| formula | space group | system | experimental value | theory | remark | result |
|---|---|---|---|---|---|---|
| CaRhSb | Pnma, No. 62 | - | - | DFT-r2SCAN | - | 3d-projected local density of states at the Fermi level per eV per calcium atom 0.30; 4d-projected local density of states at the Fermi level per eV per rhodium atom 0.70; 5s-projected local density of states at the Fermi level per eV per antimony atom 0.038; 5p-projected local density of states at the Fermi level per eV per antimony atom 0.51 |
| Sc₂Mg₇ | P-31m, No. 162 | - | - | DFT-r2SCAN | - | shear modulus G 25.2 GPa; modulus of elasticity 63.1 GPa; Poisson coefficient 0.25; density ρ 2.06 g/cm^3; inverse volume compressibility 42.2 GPa; AU 3.4 |
| Ba₃Sc₄O₉ | R-3m, No. 166 | electrons as charge carriers | - | HSE06 + spin-orbit coupling | - | Seebeck coefficient (1e+18 cm⁻³ doping, 900 K) -781 μV K⁻¹; Seebeck coefficient (1e+19 cm⁻³ doping, 900 K) -582 μV K⁻¹; Seebeck coefficient (1e+20 cm⁻³ doping, 900 K) -384 μV K⁻¹; Seebeck coefficient (1e+21 cm⁻³ doping, 900 K) -184 μV K⁻¹ |
| ordered TiSe₀.₇₅Te₁.₂₅ | Cm, No. 8 | - | - | rev-vdW-DF2 | - | heat of formation -0.76 eV atom⁻¹ |
| ordered AgTe₀.₅Se₀.₂₅S₁.₂₅ | Amm2, No. 38 | - | - | r2SCAN+rVV10 | - | ωp 1.32 eV; r.m.s. Fermi speed 2.77 ×10⁵ m/s; electrical resistivity times electron MFP 82.2 ×10⁻¹⁶ Ω m²; smallest intraband plasma frequency 0.70 eV; maximum plasma energy ħω_p 2.02 eV; ρλ along the most favorable axis 36.3 ×10⁻¹⁶ Ω m² |
| post-perovskite magnesium metagermanate | - | - | - | DFT-r2SCAN | - | max. phonon frequency 783 cm^-1; highest LO phonon frequency at Γ 783 cm^-1; arithmetic mean of the phonon frequencies 406 cm^-1; ΘD from the first moment of the phonon DOS 780 K; largest phonon band gap 0 cm^-1; energy of zero-point lattice vibrations 75.6 meV atom⁻¹ |
| Ti2AlC | R-3m | -1.5% biaxial strain in the (11-20) plane | unstrained Ti2AlC (MAX phase): band gap 0 eV (metallic, no gap) | r2SCAN+rVV10 | - | computed bandgap 0.00 eV |
| Cu₂NiTaO₆ | P1, No. 1 | - | - | r2SCAN+U | - | width of the fully spin-polarized energy window below the VBM 0.09 eV; spin splitting between the conduction band edges 0.84 eV |
| Mg₃In₄Ga | C2/m, No. 12 | - | - | DFT-r2SCAN | - | electron occupation of the 4p subshell per gallium atom 2.6; band center ε_4p − EF of occupied Ga states -3.10 eV |
| aluminum selenide | R-3m, No. 166 | - | Al2Se3 (defect wurtzite, P63mc): band gap 3.1 eV (300 K) | rev-vdW-DF2 | - | computed smallest direct gap 1.033 eV |
| NiPdTe(001) surface | Pnma, No. 62 | top layer Te, then Pd | - | DFT-r2SCAN | - | work function 4.54 eV |
| Na₂Ca₂IrO₆ | C2/m, No. 12 | - | - | r2SCAN + spin-orbit coupling | - | magnetocrystalline anisotropy energy per unit volume 5.27 MJ/m³; magnetic anisotropy energy (MAE) 5.1 meV per magnetic atom |
| ordered AgGaSe₁.₅S₀.₅ | C2, No. 5 | electrons as charge carriers | - | r2SCAN + spin-orbit coupling | - | Seebeck coefficient (1e+18 cm⁻³ doping, 900 K) -381 μV K⁻¹; Seebeck coefficient (1e+19 cm⁻³ doping, 900 K) -197 μV K⁻¹; Seebeck coefficient (1e+20 cm⁻³ doping, 900 K) -70 μV K⁻¹ |
| RbRhAs | P4/nmm, No. 129 | - | - | r2SCAN+rVV10 | - | electron occupation of the 4p subshell per rubidium atom 6.0; band center ε_4p − EF of occupied Rb states -12.95 eV; electron occupation of the 4d subshell per rhodium atom 8.3; band center ε_4d − EF of occupied Rh states -3.45 eV; electron occupation of the 4s subshell per arsenic atom 1.7; band center ε_4s − EF of occupied As states -11.87 eV |
| cubic perovskite CaNiH₃ | - | - | volume 8.96 Å³/atom (diffraction) | DFT-r2SCAN | - | atomic volume 8.6 Å³ per atom |
| BiMnF6 | P21/c | - | - | r2SCAN+U+rVV10 | the magnetic order is undecided | net magnetization 0.00 Bohr magnetons per atom |
| LaY2Ni4In2 | C2/m | - | - | DFT-r2SCAN | - | interband part of Im ε(ω) at a photon energy of 3 eV 11; interband part of Im ε(ω) at a photon energy of 5 eV 6.1 |
| C₆H₁₃N₁₅O₅ | P-1, No. 2 | - | - | r2SCAN + spin-orbit coupling | - | spin-orbit-induced spin splitting in the valence band 0.00 meV; valence-band spin-splitting coefficient α 0.00 eV Å; SOC-induced conduction-band spin splitting 0.00 meV; spin-splitting parameter α of the conduction band 0.00 eV Å |
| ordered CdSe₀.₈S₀.₂ | P3m1, No. 156 | - | - | r2SCAN+rVV10 and r2SCAN | - | Frohlich constant for electrons 0.411; polaronic binding energy of a conduction electron 11 meV; polaronic electron mass 0.12 m_0 |
| largely disordered PtTi on amorphous HfSiO4 with 2 O/nm² between them | - | - | - | DFT-r2SCAN | a learned potential made the glass | metal work function after separation from the dielectric 3.881 eV; unrelaxed interfacial separation energy per unit area 2.506 J/m² |
| La₂NiRh₄Sb₃ | P-4m2, No. 115 | - | - | DFT-r2SCAN | - | inverse volume compressibility 126 GPa |
| ordered W₀.₇₅Mo₀.₂₅Se₀.₅Te₁.₅ | P3m1, No. 156 | - | - | r2SCAN+rVV10 | - | heat of formation -0.24 eV atom⁻¹ |
| lithium-intercalated graphite (LiC₆) | - | - | - | DFT-r2SCAN | - | reflectance (λ = 450 nm) 24 %; reflectance (λ = 550 nm) 62 %; reflectance (λ = 633 nm) 63 %; reflectance (λ = 650 nm) 63 % |
| Na₃Li₁₂MgV₁₅SiO₄₈ | P1, No. 1 | - | - | DFT-HSE06 | - | computed bandgap 4.19 eV |